Calculated properties

## OsW2N (space group P4/nmm, tetragonal)
r2SCAN results
cell volume per atom: 12.7 A^3/atom

## Ba3GaO4F (space group I4/mcm)
r2SCAN results
cell volume per atom: 17.0 A^3/atom

## Ir5In2Sn5 (space group I4mm)
r2SCAN results
cell volume per atom: 19.9 A^3/atom

## C18H11F5 (space group P-1, triclinic)
r2SCAN+rVV10 results
cell volume per atom: 9.8 A^3/atom

## Ni2PtAg3Bi6 (space group R-3), -0.5% biaxial strain in the (0001) plane
HSE06 results
cell volume per atom: 23.1 A^3/atom

## SnSrO3 (space group C2/c, monoclinic)
r2SCAN results
cell volume per atom: 15.2 A^3/atom
experiment: SnSrO3 (Pnma): volume = 13.13 Å³/atom (diffraction)

## MoBiSrLiO6 (space group P21/m, monoclinic)
r2SCAN results
cell volume per atom: 16.2 A^3/atom

## RuLu2LiO6 (space group P21/c, monoclinic)
PET-OMat-S (machine-learned potential) results
cell volume per atom: 11.0 A^3/atom

## B4 ZnO, under biaxial strain of -0.75% in the (10-10) plane
PBEsol results
cell volume per atom: 11.7 A^3/atom
experiment: unstrained ZnO (P63mc): volume = 11.90 Å³/atom (293 K, diffraction)

## Ga2Pd2CaSr (space group P-3m1, trigonal)
r2SCAN results
cell volume per atom: 22.8 A^3/atom

## InAlS2 (space group C2/c)
LDA results
cell volume per atom: 22.0 A^3/atom

## CuNi2Hf (space group I-4m2, tetragonal)
r2SCAN+rVV10 results
cell volume per atom: 12.9 A^3/atom

## Ti5NbC6 (space group C2/m)
r2SCAN results
cell volume per atom: 10.3 A^3/atom

## CuLa3 (space group Pnma, orthorhombic)
r2SCAN results
cell volume per atom: 31.5 A^3/atom

## SrAs (space group Immm, orthorhombic)
r2SCAN+rVV10 results
cell volume per atom: 32.3 A^3/atom

## Ta7Ca6N14 (space group R-3, rhombohedral)
PBEsol results
cell volume per atom: 12.1 A^3/atom

## MoPbF6 (space group R-3, rhombohedral)
r2SCAN results
remark: doubtful: two programs disagree under PBEsol
cell volume per atom: 16.6 A^3/atom

## Ge2SiAs2 (space group C2/m, monoclinic)
r2SCAN0 results
cell volume per atom: 24.8 A^3/atom

## CuCaBa (space group I4mm, tetragonal)
PBEsol results
cell volume per atom: 31.7 A^3/atom

## Ca2O2F2 (space group C2/m, monoclinic)
r2SCAN results
cell volume per atom: 13.1 A^3/atom

## PuNpCl5 (space group P21/m, monoclinic)
r2SCAN+rVV10 results
cell volume per atom: 26.4 A^3/atom

## Pd7Al3 (space group C2/m), -0.8% biaxial strain in the (010) plane
r2SCAN results
cell volume per atom: 14.3 A^3/atom

## NiWB2 (space group Amm2, orthorhombic)
r2SCAN results
cell volume per atom: 9.3 A^3/atom

## Al3Ti (space group I4/mmm, tetragonal)
r2SCAN results
cell volume per atom: 15.6 A^3/atom